DFT results

Mn5GeTe3 (P4/nmm); r2SCAN+rVV10; volume: 24.8 Å³ per atom
2H-SnS2 (P-3m1), -0.8% biaxial strain in the (0001) plane; PBE+D3; volume: 23.4 Å³ per atom
NiSiSe (Pca21); DFT (r2SCAN); volume: 15.4 Å³ per atom
rubidium niobium oxide (RbNbO3) (P4mm); r2SCAN+rVV10; volume: 13.6 Å³ per atom; vs experimental value: RbNbO3 (P-1): volume 17.27 Å³/atom (diffraction)
titanium cobalt boride (Ti3Co5B2) (P4/mbm), ISPIN = 1; DFT (r2SCAN); volume: 10.6 Å³ per atom; vs experimental value: Ti3Co5B2 (P4/mbm): volume 10.95 Å³/atom (diffraction)
GaAlBP3 (P3m1); DFT (PBEsol); volume: 17.3 Å³ per atom
indium iodide (InI) (Cmcm); DFT (PBEsol); volume: 34.6 Å³ per atom; vs experimental value: volume 37.35 Å³/atom (diffraction)
barium vanadium oxide (Ba2V2O7) (P-1); DFT (r2SCAN); volume: 16.4 Å³ per atom
D022 TaNi3; DFT (PBE); volume: 12.4 Å³ per atom; vs experimental value: volume 12.26 Å³/atom (diffraction)
yttrium gold germanide (YAuGe) (P6_3mc); DFT (PBEsol); volume: 20.3 Å³ per atom; vs experimental value: volume 20.52 Å³/atom (diffraction)
lithium aluminum oxide (LiAlO2) (I4_1/amd); DFT (r2SCAN); volume: 7.8 Å³ per atom; vs experimental value: LiAlO2 (P41212): volume 10.52 Å³/atom (diffraction)
NaCeSi2N4 (I-4); DFT (PBE); volume: 12.4 Å³ per atom
mercury telluride (HgTe) (F-43m); DFT (PBE); volume: 37.0 Å³ per atom; vs experimental value: volume 34.01 Å³/atom (diffraction)
AgTcF7 (P-1); r2SCAN+rVV10; volume: 13.9 Å³ per atom
α-NiS (P63/mmc), at 15 GPa; DFT (PBE); volume: 12.2 Å³ per atom; vs experimental value: NiS (P63/mmc) at ambient pressure: volume 13.60 Å³/atom (diffraction)
lead platinum telluride (PbPt2Te3) (P3m1); DFT (PBE); volume: 26.7 Å³ per atom
hafnium tantalum silicide (HfTaSi) (Fmmm); DFT (r2SCAN); volume: 17.1 Å³ per atom
GaBAs2 (I-42d); DFT (r2SCAN); volume: 17.7 Å³ per atom
AgAl (P63/mmc); DFT (LDA); volume: 15.8 Å³ per atom; vs experimental value: AgAl (R-3m): volume 17.18 Å³/atom (diffraction)
LaAl2Ge2 (P-3m1); AM05; volume: 22.0 Å³ per atom; vs experimental value: volume 22.43 Å³/atom (diffraction)
calcium cobalt oxide (CaCo2O4) (Cmcm); r2SCAN+U; volume: 10.4 Å³ per atom
sodium gold sulfide (Na3AuS2) (R-3c); r2SCAN+rVV10; volume: 22.7 Å³ per atom; vs experimental value: volume 23.31 Å³/atom (diffraction)
gallium chromium oxide (GaCrO3) (Pnma); r2SCAN+U; volume: 9.5 Å³ per atom
niccolite (NiAs); PET-OMat-S (machine-learned potential); volume: 14.4 Å³ per atom; vs experimental value: volume 14.07 Å³/atom (diffraction)